Calculated properties

ZnNi3Mg2 (P63/mmc)
functional: r²SCAN
V/N: 13 A^3/atom

GaSc3O (Pm-3m)
functional: r²SCAN-L
V/N: 16 A^3/atom

GaVO3 (P-1)
functional: r²SCAN+U
V/N: 11 A^3/atom

BeO (F-43m)
functional: r²SCAN
V/N: 7 A^3/atom
experimental value: BeO (P63mc): volume = 6.90 Å³/atom (diffraction)

Mg3K2RbH9 (R-3m)
functional: r²SCAN
V/N: 14 A^3/atom

Pu2HgF7 (P-1)
functional: r²SCAN+U
V/N: 19 A^3/atom

Cd6S3Se2Te (P-4m2)
functional: LDA
V/N: 27 A^3/atom

Zr3MgN (C2/m)
functional: r²SCAN
V/N: 19 A^3/atom

rutile-type IrO2, uniaxial [001] strain of +1.5%
functional: SevenNet-0 (machine-learned potential)
V/N: 11 A^3/atom
experimental value: unstrained IrO2 (P42/mnm): volume = 10.68 Å³/atom (diffraction)

CsAsSe3 (P21)
functional: r²SCAN+rVV10
V/N: 33 A^3/atom

MgAl2Nb6C3 (Cm), Cm order with 67% unlike pairs
functional: PBEsol
V/N: 15 A^3/atom

BiBaSb (Cmcm)
functional: r²SCAN+rVV10
V/N: 36 A^3/atom

VCaSi4O11 (Pna21)
functional: r²SCAN+U
V/N: 15 A^3/atom

CdMg2Ba3O6 (C2)
functional: PBEsol
V/N: 17 A^3/atom

Hg2Zn5S5Se2 (R3m)
functional: r²SCAN
V/N: 22 A^3/atom

Bi2Sc3Te (C2/m)
functional: r²SCAN+rVV10
V/N: 26 A^3/atom

Ga2ZnIr2Co2Cr (P4mm)
functional: PBEsol
V/N: 12 A^3/atom

Ga2Sc2La (I4/mmm)
functional: r²SCAN
V/N: 24 A^3/atom

cubic AlNaCs2F6, (001) plane strained biaxially by +2%
functional: PET-OMat-S (machine-learned potential)
V/N: 17 A^3/atom
experimental value: unstrained AlNaCs2F6 (R-3m): volume = 16.42 Å³/atom (diffraction)

π-TmBO3
functional: r²SCAN
V/N: 10 A^3/atom
experimental value: TmBO3 (P63/mcm): volume = 10.88 Å³/atom (diffraction)

HfHgTe2 (P3m1)
functional: PBEsol
V/N: 31 A^3/atom

AlAuAg3 (Cm)
functional: HISS
V/N: 17 A^3/atom

AgLuSi (P-62m)
functional: MACE-MPA-0 (machine-learned potential)
V/N: 19 A^3/atom

Tb5TlTe4 (I4/m)
functional: r²SCAN+rVV10
V/N: 29 A^3/atom

Pt5Hf3 (P4/mmm)
functional: r²SCAN
V/N: 17 A^3/atom

SnSiGe2C (Cm)
functional: PET-OMAD-S (machine-learned potential)
V/N: 19 A^3/atom

Al3ZnAg4Sr2 (P-4m2)
functional: r²SCAN
V/N: 22 A^3/atom

Ru4VSc3 (P4/mmm)
functional: r²SCAN
V/N: 15 A^3/atom

Ti5Sb3 (Pnma)
functional: r²SCAN+rVV10
V/N: 19 A^3/atom
experimental value: volume = 19.00 Å³/atom (diffraction)

NiSrBr6 (R-3m)
functional: PBEsol
V/N: 28 A^3/atom

OsRuTlO6 (Ima2)
functional: r²SCAN
V/N: 14 A^3/atom

Ba3BN3 (P4/mmm)
functional: PET-MAD-S 1.6 (machine-learned potential)
V/N: 21 A^3/atom